First-principles data

GaAl2N3 in Imm2 (at 10 GPa) was studied in WC, where its calculated direct band gap equals 3.363 eV. Experiment gives GaAl2N3 (alloy, P63mc) a band gap of 4.87 eV (film, optical transmittance and reflectance).
Within DFT (r2SCAN), Ti7Nb3 in Immm is found to have a Fermi-level density of states of 1.21 per eV per atom.
Ca2Bi in I4/mmm was studied in r2SCAN+rVV10, where its energy above the hull (EAH) equals 0.0 meV per atom, its atomization energy per atom equals 3.26 eV per atom, its ρ_calc equals 4.91 g/cm^3 and its ΔE_f with SOC equals -0.912 eV per atom.
RhCu4 in R-3m was studied in DFT (r2SCAN) (remark: the magnetic order is undecided), where its magnetization M equals 0.05 μ_B/atom.
MoRe2B6 in P63/mmc was studied in DFT (r2SCAN), where its modulus of elasticity in shear equals 270 GPa and its elastic modulus equals 640 GPa.
Within DFT (r2SCAN), LuZnSn2 in P4/nmm is found to have an energy below which phonons contribute half of the electrical resistivity at 77 K of 5.5 meV.
Co4FeNi3 in Im-3m was studied in DFT (PBEsol), where its atomic volume equals 10.6 Å³/atom.
ZnCdGe2P2As2 in C2 was studied in DFT (PBEsol), where its effective mass of electrons equals 0.04 mₑ.